Calculated properties

When the 119Sn Mössbauer effect in Sn4As3 (space group R-3m) is calculated with r2SCAN+rVV10, the ⟨δ⟩ relative to CaSnO3 or SnO2 is 2.76 mm/s.

When the TbAs (100) [Fm-3m]/FeRh (100) [Pm-3m] interface is calculated with r2SCAN+rVV10, the interfacial work of separation is 3.13 J m-2, the minimum distance across the interface d_min is 2.73 Å and the contact potential difference V_CPD is -0.31 eV.

When SrCuF5 (space group C2/c) is calculated with r²SCAN, the computed bandgap is 1.3 eV.

We ran r2SCAN+rVV10 on BaTeO3 (space group P2_1/c) and found that its computed minimum vertical gap between the valence and conduction bands is 4.23 eV and its computed Eg^SOC is 4.20 eV. In the lab, BaTeO3 (P21/c) shows a smallest direct gap of 4.3 eV (powder, diffuse reflectance) and a band gap of 4.2 eV (powder, diffuse reflectance).

When Y2RuGe2 (space group C2/m) is calculated with r²SCAN, the average Bader volume of Y is 16.4 Å^3, the average Bader volume of Ru is 22.5 Å^3 and the average Bader volume of Ge is 23.9 Å^3.

We ran r²SCAN on LaPtAl6 (space group P4/mmm) and found that its Fermi-level DOS projected onto La 5d orbitals (per eV per La atom) is 0.28, its Fermi-level DOS projected onto La 4f orbitals (per eV per La atom) is 0.13, its Fermi-level DOS projected onto Pt 5d orbitals (per eV per Pt atom) is 0.047 and its Fermi-level DOS projected onto Al 3p orbitals (per eV per Al atom) is 0.17.

We ran r2SCAN+rVV10 on K2USb2Se6 (space group C2/m) and found that its mean Bader charge on potassium atoms is 0.81 e, its mean Bader charge on uranium atoms is 1.97 e, its mean Bader charge on antimony atoms is 1.08 e and its mean Bader charge on selenium atoms is -0.96 e.

When AlTi4N3 (space group P63/mmc) is calculated with time-dependent r2SCAN, the main EELS peak energy (TDDFT) is 16.6 eV.

We ran r²SCAN on SrMgSi2 (space group Pnma) and found that its mean Bader charge on strontium atoms is 1.35 e, its mean Bader charge on magnesium atoms is 1.51 e and its mean Bader charge on silicon atoms is -1.43 e.

We ran r²SCAN on Ti3FeRh4 (space group C2/m) and found that its number of 3d electrons per titanium atom in filled states is 2.8, its Ti 3d-band center vs. EF (occupied states) is -2.78 eV, its number of 3d electrons per iron atom in filled states is 6.5, its Fe 3d-band center vs. EF (occupied states) is -3.22 eV, its number of 4d electrons per rhodium atom in filled states is 8.3 and its Rh 4d-band center vs. EF (occupied states) is -3.36 eV.

When Y2CoCdC (space group P4/mmm) is calculated with r²SCAN, the unscreened Drude ħω_p is 3.00 eV, the minimum unscreened plasma energy over polarizations is 2.80 eV, the lowest plasmon energy ħω_pl is 14.19 eV, the total solar absorptance of an opaque surface is 49 %, the light transmittance τv of a 10 nm layer is 27 % and the width of the photon-energy range with hyperbolic dispersion is 0.00 eV.

When Ba4Pd3O9 (space group P1) is calculated with r²SCAN, the E_f is -1.9 eV atom⁻¹.